{"compound": "CaFe2O4-type BaLa2O4", "method": "r2SCAN", "cell volume per atom [Å³ per atom]": 17.9}
{"compound": "CsTlWO4", "space_group": "#62", "method": "HSEsol", "cell volume per atom [Å³ per atom]": 23.1}
{"compound": "GdCuO3", "space_group": "#167", "method": "r2SCAN", "cell volume per atom [Å³ per atom]": 10.8}
{"compound": "LiHF2", "space_group": "R-3m", "method": "PBE", "cell volume per atom [Å³ per atom]": 8.9}
{"compound": "CrSn2TaO6", "space_group": "#146", "method": "r2SCAN", "cell volume per atom [Å³ per atom]": 16.5}
{"compound": "Mg4Cu3Sb4", "space_group": "#215", "method": "r2SCAN", "cell volume per atom [Å³ per atom]": 20.9}
{"compound": "WGeC2", "space_group": "P3m1", "method": "PET-OMAD-S (machine-learned potential)", "cell volume per atom [Å³ per atom]": 12.4}
{"compound": "CsLiHf2S5", "space_group": "#12", "method": "r2SCAN+rVV10", "cell volume per atom [Å³ per atom]": 24.6}
{"compound": "Sn3O4", "space_group": "#14", "method": "HSE06", "cell volume per atom [Å³ per atom]": 16.9}
{"compound": "YNi2B2C", "space_group": "I4/mmm", "system": "-1% biaxial strain in the (001) plane", "method": "PBEsol", "cell volume per atom [Å³ per atom]": 10.5}
{"compound": "half-Heusler ZrPdSn", "experimental value": "volume = 21.05 Å³/atom (diffraction)", "method": "r2SCAN+rVV10", "cell volume per atom [Å³ per atom]": 21.2}
{"compound": "rutile IrO2", "system": "P = 9 GPa", "experimental value": "IrO2 (P42/mnm) at ambient pressure: volume = 10.68 Å³/atom (diffraction)", "method": "PBEsol", "cell volume per atom [Å³ per atom]": 10.3}
{"compound": "Hf3TiC4", "space_group": "#221", "method": "PBEsol", "cell volume per atom [Å³ per atom]": 11.7}
{"compound": "SrAu4Tl", "space_group": "F-43m", "method": "r2SCAN", "cell volume per atom [Å³ per atom]": 21.9}
{"compound": "CsTaSe5", "space_group": "#4", "method": "r2SCAN+rVV10", "cell volume per atom [Å³ per atom]": 31.5}
{"compound": "LiTmSn2", "space_group": "#123", "method": "r2SCAN", "cell volume per atom [Å³ per atom]": 22.8}
{"compound": "NaCa2ScO4", "space_group": "#8", "method": "r2SCAN+rVV10", "cell volume per atom [Å³ per atom]": 12.5}
{"compound": "CrTiTaO6", "space_group": "P42nm", "method": "PBE", "cell volume per atom [Å³ per atom]": 10.9}
{"compound": "ZrHfC2", "space_group": "#187", "method": "PET-OMat-S (machine-learned potential)", "cell volume per atom [Å³ per atom]": 12.8}
{"compound": "Ca3(BH4)3As", "space_group": "#215", "method": "r2SCAN", "cell volume per atom [Å³ per atom]": 10.9}
{"compound": "Hf3VNi2Si4", "space_group": "Cm", "method": "r2SCAN", "cell volume per atom [Å³ per atom]": 14.8}
{"compound": "ZrHfN2", "space_group": "#187", "method": "PBEsol", "cell volume per atom [Å³ per atom]": 11.6}
{"compound": "CdTe", "system": "(111) in-plane biaxial strain of +2.25%", "experimental value": "unstrained CdTe (F-43m): volume = 34.01 Å³/atom (diffraction)", "method": "PET-OMat-S+D3(BJ) (machine-learned potential)", "cell volume per atom [Å³ per atom]": 35.6}
{"compound": "antifluorite Rb2S", "system": "P = 6 GPa", "experimental value": "Rb2S (Fm-3m) at ambient pressure: volume = 37.31 Å³/atom (diffraction)", "method": "r2SCAN+rVV10", "cell volume per atom [Å³ per atom]": 31.2}
{"compound": "BaMgHgSb2", "space_group": "#156", "method": "PBE", "cell volume per atom [Å³ per atom]": 33.1}
{"compound": "MgZn2O3", "space_group": "#156", "method": "PBEsol", "cell volume per atom [Å³ per atom]": 11.8}
{"compound": "rock salt ZnTe", "space_group": "#225", "experimental value": "ZnTe (F-43m): volume = 28.08 Å³/atom (diffraction)", "method": "PBEsol", "cell volume per atom [Å³ per atom]": 22.6}
{"compound": "ZrBr", "space_group": "R-3m", "experimental value": "volume = 24.86 Å³/atom (diffraction)", "method": "vdW-DF3-opt2", "cell volume per atom [Å³ per atom]": 24.7}
{"compound": "orthorhombic SiS2", "space_group": "Ibam", "experimental value": "volume = 24.65 Å³/atom (diffraction)", "method": "vdW-DF-cx", "cell volume per atom [Å³ per atom]": 24.3}
{"compound": "α-PbO2-type SnO2", "space_group": "Pbcn", "experimental value": "SnO2 (P42/mnm): volume = 11.92 Å³/atom (diffraction)", "method": "PBE", "remark": "doubtful", "cell volume per atom [Å³ per atom]": 12.3}
{"compound": "ZrOsSb", "space_group": "F-43m", "method": "r2SCAN", "cell volume per atom [Å³ per atom]": 21.3}
{"compound": "AsTe", "space_group": "#225", "method": "r2SCAN+rVV10", "cell volume per atom [Å³ per atom]": 25.4}